First-principles data

At the hybrid DFT (HSE06) level, CoPtO3 [Cmmm] shows a magnetic moment of 0.40 Bohr magnetons per atom. At the r2SCAN+rVV10 level, C20H13IO2S [P-1] shows an n-type DOS effective mass of 3.4 m_e, a N_c at room temperature of 1.6e+20 cm⁻³, a spacing of the two lowest CBs of 0.12 eV, an effective mass of holes of 9.9 m_e, a density-of-states mass m_d* for holes of 11 m_e and a N_V (300 K) of 8.9e+20 cm⁻³. At the DFT (r2SCAN) level, cubic Sr4Bi3 [#220] shows a phonon energy at which the cumulative resistivity at 77 K reaches 50% of its total of 6.4 meV. Experiment gives CuF2 (P21/c) a volume of 11.57 Å³/atom (diffraction). At the HSE06+D3 level, CuF2 [Fmm2] shows an atomic volume of 12.1 Å^3/atom. According to r2SCAN with HSE06 band edges, a vanadium vacancy in monoclinic aluminium orthovanadate [#12] (in the growth that favours it most) has a formation energy in the 0 charge state with the Fermi level at the valence band maximum of 6.32 eV, a formation energy in the -1 charge state with the Fermi level at the valence band maximum of 8.03 eV, a formation energy in the -2 charge state with the Fermi level at the valence band maximum of 10.89 eV and a formation energy in the -4 charge state with the Fermi level at the valence band maximum of 17.63 eV. According to DFT (r2SCAN), orthorhombic Ir2CuAl8 [#71] has a K_0 of 142 GPa. At the DFT (r2SCAN) level, an O vacancy complexed with a Mg substitutional on Al in rhombohedral lanthanum aluminium oxide (remark: a level of Mg_Al–v_O may be missing) shows a (+/0) charge transition level above the VBM of 2.85 eV and a (0/-) charge transition level above the VBM of 3.38 eV. According to DFT (r2SCAN), orthorhombic TiSn7O16 [#71] has a frequency of the most intense Raman mode of 612 cm^-1, a strongest Raman peak area as % of total spectral area of 30, a Raman scattering efficiency S of the strongest mode of 67 ×10⁻⁹ per cm per sr, a total Raman scattering efficiency of 230 ×10⁻⁹ per cm per sr and a Tr(ε_∞)/3 of 4.37. At the r2SCAN+rVV10 level, orthorhombic GdSI [#59] shows a K_0 of 21 GPa. Experiment gives K3NaSn3Se8 (tetragonal) a density of 4.155 g/cm³ (calculated from X-ray cell). According to r2SCAN+rVV10, tetragonal K3NaSn3Se8 [#125] has an E_above_hull of 0.0 meV atom⁻¹, a cohesive energy (E_coh) of 3.32 eV per atom, a crystallographic density D_x of 4.17 g/cm^3 and an E_form (SOC) of -0.919 eV per atom. At the rev-vdW-DF2 level, Sn2HfCl8 [C2/m] shows a mean radius of the first coordination shell around the chlorine site of 2.542 Å. At the DFT (r2SCAN) level, orthorhombic Ca2PdAu3 [#25] shows a real permittivity ε′ at 633 nm of 0.20 and an imaginary part of the relative permittivity at 633 nm of 7.0. As measured, unstrained SrWO4 (I41/a) has a highest zone-centre phonon of 921 cm⁻¹ (room-temperature Raman scattering). According to DFT-PBEsol, tetragonal strontium tungsten oxide [#88] (on the lattice of BaWO4) (remark: without LO-TO splitting) has a highest phonon wavenumber at q = 0 (without LO–TO splitting) of 892 cm^-1. At the r2SCAN with HSE06 band edges level, an Al vacancy in monoclinic Ag2Al2TeS3 [#5] shows a number of singly occupied orbitals in the +3 charge state of 0.00, a number of singly occupied orbitals in the +2 charge state of 1, a number of singly occupied orbitals in the +1 charge state of 0.00, a number of singly occupied orbitals in the 0 charge state of 1, a number of singly occupied orbitals in the -1 charge state of 2 and a number of singly occupied orbitals in the -2 charge state of 1. According to DFT (r2SCAN), hexagonal Zr5GaSn3 [#193] has an average imaginary part of the interband relative permittivity (800–2500 nm) of 25. According to r2SCAN+rVV10, triclinic C18H14ClN3 [#2] has an E_above_hull of 230 meV atom⁻¹, a cohesive energy (E_coh) of 5.20 eV per atom and a crystallographic density D_x of 1.39 g/cm^3. At the the Bethe-Salpeter equation (on r2SCAN's bands) level, Ba3PdO4 [Immm] shows a S_1 exciton binding energy (BSE) of 1.513 eV, an exciton singlet–triplet splitting of 412.1 meV, an oscillator strength of the first bright exciton along its strongest polarization direction of 1.3 per nm³, a total oscillator strength f_tot of the first bright exciton of 0.43 per nm³, a splitting between the lowest singlet and the first non-dark singlet of 1224 meV and a splitting between the lowest singlet and the lowest bright exciton of 1234 meV. According to DFT-PBEsol, hexagonal Ti2Sn [#194] (-1.5% biaxial strain in the (0001) plane) has a theoretical band gap of 0.00 eV. At the v2-sregTM level, tetragonal V2MnAl [#131] shows a theoretical band gap of 0.00 eV. At the DFT (r2SCAN) level, tetragonal Hf4Nb4Mo [#139] (-2.4% uniaxial strain along [100]) shows a density of electronic states g(E) within roughly 0.2 eV on either side of the Fermi level of 1.430 states/eV per atom, a strain energy E_s of 5.215 meV atom⁻¹ and a uniaxial stress σ (positive in tension) of -3.448 GPa. At the r2SCAN+U level, monoclinic K4PuF10 [#12] shows a Pu-projected spin moment magnitude from a calculation with spin-orbit coupling of 2.63 μ_B. According to r2SCAN+rVV10, tetragonal Ga(NO2)(NO3)4 [#82] has a theoretical band gap of 2.27 eV. According to DFT (r2SCAN), the CuPt-ordered Ga2AsP(01-18) surface (Ga2AsP-terminated, with Ga2AsP beneath, from the bulk band edges) has a surface ionisation energy of 5.21 eV. At the HSE06+BSE level, rhombohedral ScZnAlO4 [#160] (-1.2% uniaxial strain along [0001]) shows an E_B of the lowest-lying direct exciton of 0.483 eV, a lowest dipole-allowed exciton energy of 4.650 eV and a refractive index at λ = 589 nm from the Bethe–Salpeter equation of 2.001. At the a fit to the RPA's screening (on r2SCAN's bands) level, monoclinic Ga2TeSe2 [#9] shows a reciprocal screening length of 1.18 Å⁻¹. According to r2SCAN+rVV10, monoclinic K2Li2NpTe4 [#12] has an average partial charge on potassium by Bader partitioning of 0.81 e, an average partial charge on lithium by Bader partitioning of 0.87 e, an average partial charge on neptunium by Bader partitioning of 1.72 e and an average partial charge on tellurium by Bader partitioning of -1.27 e. According to DFT (r2SCAN), tetragonal GdRhSi3 [#107] has a formation energy per atom of -0.80 eV per atom. According to DFT (r2SCAN), 1T-titanium(IV) telluride [#164] has a r.m.s. velocity on the Fermi surface of 4.54 10⁵ m/s, a ħω_p,a of 3.39 eV, a ħω_p,b of 3.39 eV, a plasma frequency along the c axis of 2.05 eV and a mean in-plane plasma energy ħω_p from r²SCAN of 3.39 eV. At the DFT (r2SCAN) level, a neutral Ba vacancy in Ba3Nb16O23 [Cmmm] (site 2a at 0 0 0, Ba-rich) shows an unrelaxed defect formation energy of 5.24 eV and a change in total magnetic moment of 0.0 μ_B. At the DFT (r2SCAN) level, tetragonal V4CrIr5 [#123] shows a theoretical E_g^SOC of 0.00 eV. According to r2SCAN+rVV10, monoclinic Ba2CeBr8 [#12] has an E_above_hull of 108 meV atom⁻¹, a cohesive energy (E_coh) of 3.96 eV per atom and a crystallographic density D_x of 4.03 g/cm^3. According to DFT (r2SCAN), MnP-type nickel monogermanide (at 300 K) (remark: metallic, and in good metals electrons carry most of the heat; the lattice part leaves out scattering by electrons, so may be too high) has an electronic thermal conductivity LσT at room temperature (Wiedemann–Franz) of 67 W/(m·K), a lattice component of thermal conductivity (κ_l) of 7.1 W/(m·K), a lattice thermal conductivity κ_pure of isotopically pure material of 7.3 W/(m·K), a lattice thermal conductivity κ_L for 100 nm grains of 5.2 W/(m·K), a lattice thermal diffusivity of 2.4 mm²/s, a heat capacity at constant volume (C_v) of 2.90 MJ/(m³ K) and a heat-capacity-weighted anharmonic phonon linewidth as a percentage of frequency of 1.3.